DFT results

[r2SCAN] CsCOF₃ (space group No. 14): b-axis electron effective mass = 0.54 m₀, effective mass of electrons at an angle of 3° to the normal of the ab plane = 0.55 m₀, electron effective mass in a direction tilted 3 degrees from the a axis = 0.57 m₀
[r2SCAN] Y₂Ni₂In₃ (space group No. 12): modulus of rigidity = 36.0 GPa, elastic modulus (E) = 95.1 GPa, Poisson ratio (ν) = 0.32, mass density = 7.38 g/cc, bulk modulus under hydrostatic loading = 88.0 GPa, universal elastic anisotropy (AU) = 0.80
[r2SCAN] Dy₅Rh₂O₁₂ (space group No. 12): heat of formation = -2.91 eV atom⁻¹
[r2SCAN] CaAu₈In₂ (space group No. 12): real part of the dielectric constant at a wavelength of 633 nm = -21, imaginary permittivity ε″ at 633 nm = 17
[r2SCAN] Li2SrTa2O7 (space group Cmcm), at 300 K: lattice thermal conductivity along the a axis = 2.0 W m-1 K-1, κ_lat (b axis) = 5.5 W m-1 K-1, lattice thermal conductivity along the c axis = 5.4 W m-1 K-1
[r2SCAN] EuNbO₃ (space group No. 74): volume = 13.0 Å3/atom [expt.: volume 12.99 Å³/atom (300 K, diffraction)]
[r2SCAN] SrMg₂Bi₂(202̄1) slab (space group No. 164): γ_surf = 0.52 J m⁻²
[HSE06] Fe₇O₂F₁₄ (space group No. 2): computed band gap = 1.45 eV